DFT results

| Formula | Symmetry | System | Functional | Remark | Result | expt. |
|---|---|---|---|---|---|---|
| CdMn2O4 | I41/amd | - | r²SCAN+rVV10 | - | largest atomic moment 3.24 μB; magnetisation 0.00 T; lead of parallel spins over the best other order -63 meV per magnetic atom | - |
| Al2PAs | Pm | - | PBE | - | formation energy -0.56 eV/atom | - |
| CH3NH3SnI3 | Pm | - | r²SCAN with spin-orbit coupling | - | share of the conduction edge's spins on one axis in r2SCAN 76 %; spin splitting at the conduction edge in r2SCAN 47 meV; split-off energy of the conduction edge in r2SCAN 0.446 eV; share of the valence edge's spins on one axis in r2SCAN 92 %; spin splitting at the valence edge in r2SCAN 10 meV | - |
| AlB2-type HoB2 | - | - | r2SCAN | 4f moments left out | net magnetic moment 0.00 μB/atom | saturation moment per atom = 3.003 μB (single crystal, 2 K, SQUID magnetization at 5 T along the easy axis) |
| LiSr2Mg3 | P63/mmc | wavelength: 300, thickness: 10 | PBE | - | chroma C* 11; share of sunlight that a flat surface absorbs 23 %; share of daylight that a film 10 nm thick passes 55 %; width of the hyperbolic range of photon energy 0.00 eV | - |
| Mn3O4 | Cmcm | - | r²SCAN+U | - | net magnetic moment 0.00 μB/atom | Mn3O4 (body-centred tetragonal, I41/amd): saturation moment per atom = 0.264 μB |
| MgZn2O3 | P3m1 | [0001] axis strained uniaxially by +1.5% | PBEsol | - | shear modulus (Hill average) 41.46 GPa; Young's modulus (Hill average) 112.7 GPa; elastic constant C11 209.0 GPa; elastic constant C12 104.4 GPa; elastic constant C13 85.67 GPa | - |
| NaHfZr2N4 | Cmmm | - | r2SCAN | - | density 7.59 g/cm³; energy above competing phases 22 meV/atom; cohesive energy 6.44 eV/atom; states at Fermi level 0.14 per eV per atom | - |
| LiMgPtSb | F-43m | - | PBE | - | density 8.09 g/cm³; cohesive energy 3.28 eV/atom; states at Fermi level 0.16 per eV per atom | - |
| CrVO3F | P21 | - | r²SCAN+U | - | largest atomic moment 2.35 μB; magnetisation 0.77 T; lead of parallel spins over the best other order 10.9 meV per magnetic atom | - |
| CsBaTa2S6 | Cm | - | PBEsol | - | density 5.69 g/cm³; states at Fermi level 0.07 per eV per atom | - |
| PtAl3 | Pnma | - | r2SCAN | - | density 7.04 g/cm³; energy above competing phases 35 meV/atom; cohesive energy 4.81 eV/atom; states at Fermi level 0.25 per eV per atom | - |